DFT results

| formula | symmetry | functional | luminescence energy of divalent manganese [eV] |
|---|---|---|---|
| Ba2MgC6O6N6 | R-3 | a hybrid's calculation of manganese's light (HSE06 ΔSCF on r²SCAN+U's structure, scaled to measurement) | 2.01 |
| anhydrite (CaSO4) | Cmcm | a hybrid's calculation of manganese's light (HSE06 ΔSCF on r²SCAN+U's structure, scaled to measurement) | 2.56 |
| Sr2SiAs2TeO12 | C2/m | a hybrid's calculation of manganese's light (HSE06 ΔSCF on r²SCAN+U's structure, scaled to measurement) | 2.57 |